Calculated properties

In the lab, AgAlS2 (I-42d) shows a band gap of 3.13 eV (single crystal, room-temperature gap). DD-r²SCANH with spin-orbit coupling predicts that chalcopyrite AgAlS₂ (I-42d) (geometry optimized with r2SCAN) has a calculated energy gap of 3.8 eV.

In experiments on YTe (Fm-3m), the band gap is 0 eV (a metal, no gap). r²SCAN+rVV10 gives YTe (P6₃/mmc) a calculated energy gap of 0.0 eV.

hybrid DFT (HSE06) predicts that ordered Hf₀.₅Zr₀.₅Rh₃ (P4/mmm) has a calculated energy gap of 0.0 eV.

hybrid DFT (HSE06) predicts that MnCo3P4 (Pm) has a calculated energy gap of 0.0 eV.

hybrid DFT (HSE06) predicts that CdSb₂ (Pna2₁) has a calculated energy gap of 1.2 eV.

r²SCAN+rVV10+SOC gives a nanosheet of TaW₂S₆ (Cm) (2 layers thick) a calculated energy gap of 0.0 eV.

DFT (r2SCAN) gives Ca₂PdGa₂ (C2/m) a calculated energy gap of 0.0 eV.

DFT (r2SCAN) predicts that Ta₃Co₃Al₂ (R32) has a calculated energy gap of 0.0 eV.

hybrid DFT (HSE06) predicts that AgP2 (C2/m) has a calculated energy gap of 0.0 eV.

hybrid DFT (HSE06) gives Li2SnTe3 (Cm) (Cm order) a calculated energy gap of 0.7 eV.

HSEsol gives In₂CuTiS₄ (Amm2) (lattice fixed to that of In₂CuMnS₄) a calculated energy gap of 0.0 eV.

r²SCANh gives Cs₂KRbCa₄Sb₄ (I4mm) a calculated energy gap of 2.4 eV.

DFT (r2SCAN) gives Sc6MnGa5 (Immm) a calculated energy gap of 0.0 eV.

hybrid DFT (HSE06) gives K₂Hf(OH)₆ (R-3) a calculated energy gap of 6.9 eV.

DFT (r2SCAN) gives the L12 VCo₃(311) surface (6.3 Å thick) (remark: doubtful) a calculated energy gap of 0.0 eV.

DFT (r2SCAN) predicts that Ag₂ScAlO₄ (R-3m) has a calculated energy gap of 2.0 eV.